DFT results

Task: estimate the r²SCAN+U result for orthorhombic CaMnO3 (Cmcm, orthorhombic).
Answer: E_VBM − E_VBM(opposite spin) 0.28 eV and absolute difference between majority- and minority-spin CBM energies 0.58 eV

Task: estimate the r²SCAN+rVV10 with HSE06 band edges result for a terbium-on-bismuth substitution (Tb(Bi)) in rhombohedral TlBiS2 (R-3m, rhombohedral) (growth conditions most conducive to defect formation).
Answer: defect formation energy of the 0 charge state for EF at the valence band edge -0.01 eV

Task: estimate the r²SCAN+rVV10 result for orthorhombic C10H18N4O3 (Cmcm, orthorhombic).
Answer: energy above the hull (EAH) 180 meV per atom, cohesive energy 4.46 eV atom⁻¹ and crystal density 1.43 g/cm^3

Q: What does r2SCAN give for cubic Tb3Ni6Al2 (Im-3m, cubic)?
A: The volume is 15.9 A^3/atom.

Task: estimate the HSE06 result for an arsenic-on-sulfur substitution (As(S)) (site 1 of 4) in triclinic Tl3Cu3Ta2S8 (P1, triclinic) (1-in-16 replacement).
Answer: substitutional energy 2.21 eV

Task: estimate the r2SCAN result for defect wurtzite C2HN3 (absolute temperature 300 K).
Answer: phonon frequency below which 50% of the heat is carried 186 cm⁻¹

Q: What does r2SCAN give for tetragonal PtCrO4 (I41md, tetragonal)?
A: The interband imaginary permittivity ε″ at 0.5 eV is 11, the interband imaginary permittivity ε″ at 0.75 eV is 4.3, the interband imaginary permittivity ε″ at 1 eV is 2.7, the interband imaginary permittivity ε″ at 1.25 eV is 2.1, the interband imaginary permittivity ε″ at 1.5 eV is 1.8 and the interband imaginary permittivity ε″ at 2 eV is 2.2.

Task: estimate the HSE06 result for monoclinic KNaYCl5 (C2/c, monoclinic).
Answer: computed VBM–CBM gap 6.23 eV

Q: What does optB86b-vdW give for monoclinic Ac2C2I (C2/c, monoclinic)?
A: The crystal density is 7.81 g/cm^3, the E_hull (compound itself excluded from the hull) is -73 meV per atom and the DOS at the Fermi level is 0.38 per eV per atom.

Q: What does r²SCAN+rVV10 give for trigonal CsAu3S2 (P-3m1, trigonal) (remark: without LO-TO splitting)?
A: The highest phonon wavenumber at q = 0 (without LO–TO splitting) is 335 cm⁻¹.

Task: estimate the r²SCAN+U result for triclinic Tl2U3WO12 (P-1, triclinic).
Answer: computed minimum direct band gap 1.54 eV and bandgap calculated with spin–orbit coupling (SOC) 1.22 eV

Task: estimate the r²SCAN+U result for tetragonal SrCo2V2O8 (I41cd, tetragonal) (absolute temperature 600 K).
Answer: κph 1.3 W m⁻¹ K⁻¹, phonon thermal conductivity of the isotopically pure crystal 1.3 W m⁻¹ K⁻¹, lattice thermal conductivity at a grain size of 100 nm 1.2 W m⁻¹ K⁻¹, lattice component of thermal diffusivity 0.41 mm²/s, heat capacity at constant volume (Cv) 3.11 MJ/(m³ K) and anharmonic phonon linewidth as a percentage of phonon frequency (weighted by heat capacity) 6.8

Q: What does r2SCAN give for Nb5VBi (P4/nmm)?
A: The magnetic moment per atom is 0.00 μB per atom.

Task: estimate the r²SCAN+rVV10 result for bcc cesium (110)/half-Heusler lithium zinc phosphide (110).
Answer: minimum interfacial distance 3.29 Å and interfacial dipole -1.69 eV

Q: What does r²SCAN+rVV10 give for tetragonal BaPt2Bi2 (I4/mmm, tetragonal)?
A: The abs(CQ) for Bi is 311 MHz and the highest ν_NQR(Bi) is 51.9 MHz.

Task: estimate the HSE06 result for orthorhombic CaSeO4 (Pnma, orthorhombic).
Answer: computed minimum direct band gap 5.99 eV

Q: What does r²SCAN+rVV10 give for monoclinic Mn2PtS6 (C2/m, monoclinic)?
A: The zz component of the Mn electric-field-gradient tensor in its principal axis system is 0.60 ×10²¹ V/m², the quadrupole asymmetry parameter for manganese is 0.17, the abs(CQ) for Mn is 4.79 MHz and the highest ν_NQR(Mn) is 1.43 MHz.

Task: estimate the GW (G0W0 from r²SCAN) result for triclinic Li3VO4·8H2O (P1, triclinic).
Answer: computed VBM–CBM gap 7.30 eV

Q: What does r²SCAN+rVV10 with HSE06 band edges give for zinc (10-10)/tin selenide monolayer (remark: this method failed a lab check: a barrier's change between two contacts, against spectra)?
A: The Ec − EF at the interface is 0.762 eV and the EF − Ev at the interface is 0.783 eV.

Task: estimate the r2SCAN result for Sc3GaO6 (Cmc21).
Answer: occupation n_3d per Sc atom 1.2, normalized first moment of the occupied Sc 3d projected density of states about the VBM -2.46 eV, occupation n_4s per Ga atom 0.5, normalized first moment of the occupied Ga 4s projected density of states about the VBM -5.32 eV, occupation n_4p per Ga atom 0.8 and normalized first moment of the occupied Ga 4p projected density of states about the VBM -3.35 eV

Q: What does r²SCAN+rVV10 give for rhombohedral Pt3Te4 (0001)/orthorhombic lanthanum yttrium oxide (110) (remark: this method failed a lab check: work of separation)?
A: The work of separation per unit area is 0.477 J/m^2.

Task: estimate the PBEsol result for tetragonal Fr2CuCl5 (P4/mmm, tetragonal).
Answer: wavenumber of the lowest-lying optical phonon at the Brillouin zone centre (negative if imaginary) 39.67 cm⁻¹

Task: estimate the r2SCAN result for W2Mn3Si (P63/mmc).
Answer: crystal density 12.23 g/cm^3, E_hull (compound itself excluded from the hull) 48 meV per atom, cohesive energy 5.19 eV atom⁻¹ and DOS at the Fermi level 0.45 per eV per atom

Q: What does mBEEF give for Sr2B2O5 (Immm)?
A: The volume is 15.9 A^3/atom.
Measurements on Sr2B2O5 (P21/c) find a volume of 13.58 Å³/atom (diffraction).

Q: What does r²SCAN+rVV10 give for C5H6O6U (P21/c)?
A: The bulk/shear modulus ratio is 2.11, the longitudinal acoustic velocity is 3.10 km s⁻¹, the transverse sound velocity is 1.67 km s⁻¹, the mean sound speed is 1.87 km s⁻¹, the Debye temp. is 254 K and the lower limit of lattice thermal conductivity is 0.75 W m⁻¹ K⁻¹.

Task: estimate the r2SCAN result for orthorhombic Zr4AgN2 (Cmcm, orthorhombic).
Answer: volume 16.1 A^3/atom

Task: estimate the r²SCAN+rVV10 result for a random mixed crystal of Ca0.267In0.733Te (Fm-3m, cubic).
Answer: ΔE_mix 52.3 meV per atom, enthalpic interaction parameter 0.535 eV per shared site, crystal density 6.05 g/cm^3 and relative volume deviation from Vegard's law 1.0 %

Task: estimate the r²SCAN+rVV10 result for monoclinic Ba6S5 (C2/m, monoclinic).
Answer: elastic stiffness constant C46 9.0 GPa

Task: estimate the r2SCAN result for tetragonal V2MnRu5 (I4/mmm, tetragonal).
Answer: volume dependence of the magnetic moment, ∂ln m/∂ln V 5.49 and hydrostatic bulk modulus 244 GPa

Task: estimate the r2SCAN result for monoclinic K2SmYO4 (P2/m, monoclinic).
Answer: effective mass of holes at 3° to the a-axis 1.8 m_0, hole mass along the b-axis 1.9 m_0 and mh at 3° to the (001) plane normal 6.9 m_0

Task: estimate the r2SCAN result for orthorhombic Ag2BiO3 (Pnn2, orthorhombic).
Answer: dν/dP of the highest-wavenumber mode 10.4 cm-1/GPa, mode Grüneisen parameter of the highest-frequency phonon 2.14 and elastic bulk modulus 105 GPa

Q: What does r2SCAN give for monoclinic Pb2TeO5 (C2/c, monoclinic)?
A: The electron polaron coupling constant α is 1.83, the e⁻ polaron binding energy is 89 meV, the polaron mass for electrons is 0.67 m_0, the dimensionless Fröhlich hole–phonon coupling constant is 3.40, the hole polaron binding energy is 173 meV and the hole-polaron mass m_pol is 3.7 m_0.